DFT results

Compound & Space group & System & Functional & Result & measured \\
\hline
trigonal Mg3ZnTa2O9 & P3c1, no. 158 & - & r2SCAN+rVV10 & V/N 10.7 Å3/atom & - \\
rhombohedral GeBiSbTe4 & R3m, no. 160 & neutral Te vacancy defect (VTe) (next to 3 Ge and 3 Sb), 28 atoms/cell & r2SCAN+rVV10 & calculated maximum gap around the Fermi energy 0.332 eV; calculated energy separation between the highest filled and lowest empty states 0.169 eV & undoped GeBiSbTe4 (trigonal, R-3m): band gap = 0.2 eV \\
rhombohedral BaMg2RhH8 & R-3m, no. 166 & - & r2SCAN+rVV10 & magnetization M 0.00 μ_B/atom & - \\
NbH2 & P63mc & - & PBEsol, Reuss's bound at 300 K & Reuss lower bound on the bulk modulus at T = 300 K from GGA-PBEsol 160 GPa & - \\
trigonal SiPCl & P3m1, no. 156 & - & r2SCAN+D4 & crystal density 2.31 g/cm³; energy above the lowest-energy combination of other phases 23 meV per atom & - \\
Ta2NbPd2 & I4/mmm & - & r²SCAN & crystal density 13.27 g/cm³; cohesive energy of the solid 6.41 eV/atom; DOS(EF) 0.72 per eV per atom & - \\
monoclinic mercurous tungstate & C2/c, no. 15 & - & r2SCAN+rVV10 & crystal density 9.67 g/cm³; energy above the lowest-energy combination of other phases -24 meV per atom; cohesive energy of the solid 4.55 eV/atom & - \\
O3-NaRhO2 & - & - & GGA-PBEsol & calculated minimum direct band gap 1.365 eV & band gap = 1.8 eV (298 K, UV-vis diffuse reflectance) \\